Calculated properties

Calculations on WSi2As4 (R3m) with r²SCAN yield a net spin moment of 0.00 μB per atom.

Calculations on electrons in Hg3Te2S (Cmc21) with r2SCAN with spin–orbit coupling (remark: The undoped crystal's own electrons and holes change the coefficient by 10 μV/K or more up to 10¹⁸ per cm³ at 300 K, up to 10¹⁹ at 600 K and up to 10¹⁹ at 900 K, and the second set's often at heavier doping and lower temperature too. Those values hang on the gap, and on giving electrons and holes the same relaxation time. r2SCAN usually makes a gap too narrow) yield a Seebeck coefficient (1e+18 cm⁻³ doping, 600 K) of -79 μV K⁻¹ and a Seebeck coefficient (1e+19 cm⁻³ doping, 600 K) of -88 μV K⁻¹.

With SCAN, we obtain for Pr2Te4O11 (C2/c) a cell length a of 12.716 Å, a unit cell dimension b of 5.253 Å, a unit cell dimension c of 16.405 Å and an angle between the a and c axes of 105.61 °.

Calculations on NaYB12 (Fm-3m) with r²SCAN yield a g(EF) of 0.042 per eV per atom.

Calculations on Ce3B2N4 (Immm) with r²SCAN yield an average imaginary part of the interband relative permittivity (800–2500 nm) of 19.

Calculations on a-Al-Ba-Sr-O-N (cation ratio Al:Ba:Sr = 76:12:12, N/(N+O) = 0.31) with r2SCAN+rVV10 (remark: a learned potential made the glass) yield an ε∞ of 3.34 and a static dielectric constant of 10.9.

With r²SCAN, we obtain for SrMo5O8 (P21/c) a density of 7.08 g cm⁻³, a decomposition energy (negative if stable) of -74 meV atom⁻¹ and an E_coh per atom of 5.93 eV atom⁻¹.

Calculations on KNaNbCl6 (P-31c) with r2SCAN+rVV10 yield a Vzz(K) of -0.37 ×10²¹ V/m², a quadrupole asymmetry parameter for potassium of 0.69, a magnitude of e²qQ/h at the K site of 0.540 MHz, a highest K NQR frequency of 0.291 MHz, a Vzz(Na) of 0.27 ×10²¹ V/m² and a quadrupole asymmetry parameter for sodium of 0.23.

Calculations on interstitial H in Na5Nd4Si4O16F (I-4) with HSE (remark: 4f levels left out) yield a (+1/−1) level relative to the valence band maximum of 4.25 eV and a (+1/−1) level's depth below the conduction band minimum of 2.08 eV.

With r2SCAN+rVV10, we obtain for NiZrSnSe3 (Cmcm) a 3d-projected electron count per Ni site in the occupied bands of 8.9, an occupied Ni 3d band center relative to the Fermi level of -1.95 eV, a 4d-projected electron count per Zr site in the occupied bands of 2.9, a 5s-projected electron count per Sn site in the occupied bands of 1.9, an occupied Sn 5s band center relative to the Fermi level of -6.60 eV and a 5p-projected electron count per Sn site in the occupied bands of 1.9.

With r²SCAN, we obtain for TaRuRhAl (I-4m2) a D(E) averaged from about 0.2 eV below to about 0.2 eV above EF of 0.297 states/eV per atom, a Fermi velocity averaged over the Fermi surface of 5.934 10⁵ m/s, a Drude plasma energy ħω_p averaged over directions of 4.405 eV, a basal-plane Drude plasma energy ħω_p of 1.283 eV, a c-axis Drude plasma frequency of 7.411 eV and a directionally averaged resistivity–mean free path product of 15.89 10⁻¹⁶ Ω m².

When unstrained DyCuOSe (P4/nmm) is measured, a = 3.885, c = 8.701 Å (powder X-ray diffraction). With GGA-PBEsol, we obtain for DyCuOSe (P4/nmm) (-1.5% biaxial strain in the (100) plane) a unit cell dimension c of 8.446 Å, a density of 8.559 g cm⁻³, a mean NN distance of 2.337 Å, a minimum first-shell coordination distance d_min of O of 2.216 Å, a maximum first-shell O–neighbour separation r_max of 2.234 Å and a strain perpendicular to the (100) plane of 0.622 %.

Calculations on AgTi4 (R-3m) (constrained to the AgAl4 lattice) with HSEsol yield a calculated bandgap energy of 0.00 eV.

Calculations on RbNaMnCl6 (P312) with r2SCAN+U+rVV10 yield a volume of 29.3 A^3/atom.

With r2SCAN+rVV10 and r2SCAN, we obtain for Sb2TeS2 (R-3m) a sum of IR intensities of 7283 km/mol and a max. polar LO freq. of 241 1/cm.

With r²SCAN, we obtain for Y2Ni3Cu (P63/mmc) a reflectivity at 450 nm of 58 %, a reflectivity at 550 nm of 61 %, a reflectivity at 633 nm of 65 % and a reflectivity at 650 nm of 65 %.

Calculations on Y5NiZn4 (P4/mmm) with r²SCAN yield a NN Y–Ni separation of 2.97 Å and a NN Y–Zn separation of 3.06 Å.

Calculations on BiAlRuO6 (P42nm) (absolute temperature 600 K) with r²SCAN yield a κL of 5.5 W m-1 K-1, a κL (isotopically pure) of 5.5 W m-1 K-1, a lattice thermal conductivity of a polycrystal with 100 nm grains of 3.8 W m-1 K-1, a lattice thermal diffusivity αL of 1.6 mm²/s, a CV of 3.42 MJ/(m³ K) and a heat-capacity-weighted relative anharmonic linewidth (% of phonon frequency) of 2.8.

With r²SCAN, we obtain for a (214)-oriented Magnéli phase V4O7 surface (outermost layer half a plane of O, subsurface half a plane of O and V4O3) a surface energy σ of 1.23 J/m².

With r²SCAN, we obtain for zinc-blende GaP (F-43m) a specific heat c at T = 300 K of 0.433 kJ/(kg K).

With HSE, we obtain for Na3U2PuS6 (C2/m) a calculated Eg^dir of 0.46 eV.

Calculations on FeV(BO3)2 (R32) with r2SCAN+U yield a volume of 9.0 A^3/atom.

With HSE06 with spin–orbit coupling, we obtain for valence-band holes in LaCoAl4 (Pmma) a Seebeck coefficient (1e+18 cm⁻³ doping, 900 K) of -11 μV K⁻¹, a Seebeck coefficient (1e+19 cm⁻³ doping, 900 K) of -11 μV K⁻¹, a Seebeck coefficient (1e+20 cm⁻³ doping, 900 K) of -6 μV K⁻¹ and a Seebeck coefficient (1e+21 cm⁻³ doping, 900 K) of 34 μV K⁻¹.

With r2SCAN+rVV10, we obtain for GdZrSb (I4/mmm) an avg. Bader charge (Gd) of 1.30 e, an avg. Bader charge (Zr) of 0.60 e and an avg. Bader charge (Sb) of -1.89 e.